Simulation summary

With BLYP+SOC, we obtain for alpha-AuTi a N(E) within ~0.2 eV of E_F of 0.532 states/eV per atom and a mean Fermi velocity ⟨v_F⟩ of 3.893 10⁵ m/s. With DFT-PBEsol, we obtain for hexagonal gallium mononitride (ε_biax = +0.75% in the (0001) plane) a lattice parameter along the a axis of 3.207 Å, a c of 5.166 Å, a theoretical density of 6.045 g/cm3, an average nearest-neighbor distance of 1.955 Å, a d_min(N–first shell) of 1.955 Å and a longest N bond length in the first coordination shell of 1.955 Å. As measured, unstrained GaN (hexagonal, P63mc) has a = 3.18, c = 5.17 Å (300 K) and a density of 6.1 g/cm³ (293 K). Calculations on D022 tantalum trialuminide with DFT-PBE yield a volume of 16.0 Å³ per atom. Experimentally, TaAl3 (I4/mmm) has a volume of 15.75 Å³/atom (293 K, diffraction). Calculations on zvyagintsevite (PbPd3) with DFT (LDA) yield a mean Fermi velocity ⟨v_F⟩ of 2.172 10⁵ m/s, a Hill shear modulus of 57.32 GPa, a Young's modulus E in the Hill approximation of 155.3 GPa, a C11 of 231.2 GPa, a C12 of 151.0 GPa and a C44 of 72.82 GPa.